Q: What does MS1 give for Mo6Ta2Ti (P-31m)?
A: The mean atomic volume is 16.0 Å³/atom.

Task: estimate the HSE06 result for CrAlZr6O2 (Amm2) (at 4 gigapascals).
Answer: mean atomic volume 16.3 Å³/atom

Q: What does r2SCAN give for Pt2Pd3Sr (P6/mmm)?
A: The mean atomic volume is 18.7 Å³/atom.

Q: What does r2SCAN+rVV10 give for Cs8H5F3 (R-3m)?
A: The mean atomic volume is 28.9 Å³/atom.

Task: estimate the r2SCAN result for WNbInN4 (P4122).
Answer: mean atomic volume 12.3 Å³/atom

Task: estimate the r2SCAN result for GdCdAsO (P4/nmm).
Answer: mean atomic volume 19.3 Å³/atom

Q: What does r2SCAN give for BiAg2SbSe4 (I-4m2)?
A: The mean atomic volume is 24.4 Å³/atom.

Q: What does r2SCAN+rVV10 give for Ni2La2Te (P-6m2)?
A: The mean atomic volume is 24.9 Å³/atom.

Q: What does r2SCAN give for RuCo3Sr8 (Pm-3m) (remark: doubtful)?
A: The mean atomic volume is 36.3 Å³/atom.

Task: estimate the PBEsol result for TiPb2O4 (I4/mmm) (at 6 gigapascals).
Answer: mean atomic volume 13.3 Å³/atom

Q: What does r2SCAN give for NiFeLa2Ge4 (Amm2)?
A: The mean atomic volume is 19.8 Å³/atom.

Q: What does r2SCAN+rVV10 give for AlSbTe (Pnma)?
A: The mean atomic volume is 32.0 Å³/atom.

Q: What does PBEsol give for Ga3InBSb5 (R3m)?
A: The mean atomic volume is 27.5 Å³/atom.

Q: What does optB88-vdW give for Bi2Pt (Fm-3m)?
A: The mean atomic volume is 27.6 Å³/atom.
In experiments on Bi2Pt (Pa-3), the volume is 25.08 Å³/atom (diffraction).

Task: estimate the Stillinger-Weber (force field) result for zinc-blende CdSe (F-43m).
Answer: mean atomic volume 27.7 Å³/atom
In experiments on CdSe (P63mc), the volume is 28.05 Å³/atom (diffraction).

Task: estimate the HSE06 result for Zn2AuTi (P4/mmm).
Answer: mean atomic volume 15.8 Å³/atom